DFT results

monoclinic FeOsSi2 in P21 was studied in r2SCAN, quasi-harmonic to first order, where its r2SCAN-calculated average linear thermal expansivity at T = 300 K equals 8.2 ppm/K, its average linear thermal expansion coefficient from 300 to 1000 K calculated with r2SCAN equals 8.84 ppm/K, its r2SCAN Grüneisen parameter γ at 300 K equals 1.79 and its thermal pressure coefficient αK_T at 300 K calculated with r²SCAN equals 5.27 MPa/K.
monoclinic Ca(OH)At in C2/m was studied in r2SCAN shifted to the HSE06 gap, where its lowest photon energy with direct absorption coefficient α_dir ≥ 1 μm⁻¹ equals 3.74 eV, its calculated energy difference ΔE (absorption onset minus band gap) equals 0.30 eV, its lowest photon energy with direct absorption coefficient α_dir ≥ 10 μm⁻¹ equals 4.69 eV, its direct absorption coefficient at 589 nm equals 0.00 per μm and its ideal solar cell efficiency η (thickness L = 0.5 μm, direct absorption) equals 0.4 %.
PbCrF6 in R-3 (on the lattice of PbMoF6) was studied in PBEsol, where its mean distance to the closest neighbouring atom equals 1.908 angstrom and its ⟨d_NN⟩ (Cr site, 6-fold coordination) equals 1.830 angstrom.
B3 aluminium phosphide was studied in r2SCAN+D3(BJ), where its cell volume per atom equals 20.3 Å³ per atom.
Within r²SCAN, the (10-11) surface of Mn2CoAs3 in P63/mmc is found to have an E_surf of 1.02 J/m².
Within r²SCAN, BaRhSnGe in P4/nmm is found to have a DOS at E_F of 0.38 per eV per atom.
Within HSE06+D3(BJ), substitutional Si on the Te site in tetradymite-type Bi2Se2Te (1 in 7) is found to have a calculated largest E_g near the Fermi energy of 1.032 eV. In experiments on undoped Bi2Se2Te (alloy, R-3m), the band gap is 0.25 eV (ARPES at 10-80 K).
chalcopyrite MgSnSb2 was studied in r2SCAN+rVV10 and r2SCAN, where its longitudinal e_max equals 0.03 C/m², its largest longitudinal piezoelectric modulus d equals 0.5 pC/N, its largest shear piezoelectric strain coefficient equals 1.7 pC/N, its absolute value of the hydrostatic piezoelectric charge coefficient equals 0.0 pC/N, its piezoelectric voltage constant g_33 maximized over crystal orientation equals 4.6 mV m/N and its highest thickness coupling coefficient k_t² equals 0.0 %.
Within r2SCAN+rVV10, Sr2MnGaTe5 in Cmc21 is found to have a Mn magnetic moment of 4.16 μ_B.
a NbB/Si (100) Schottky junction was studied in r²SCAN, where its interfacial energy equals 1.77 J/m².
LiNbO3-type LiOsO3 in R3c was studied in r²SCAN, where its band gap pressure coefficient equals -6.3 meV/GPa, its calculated volume deformation potential of the band gap a_V equals 1.07 eV, its calculated direct band gap deformation potential ∂E_g,dir/∂ln V equals 0.43 eV, its log-log slope of magnetic moment versus volume equals 0.50 and its bulk modulus B equals 171 GPa.
tetragonal SrCaTi2O6 in P4/mmm (1 + 1 superlattice) was studied in PET-OMat-S (machine-learned potential), where its cell volume per atom equals 12.0 Å³ per atom.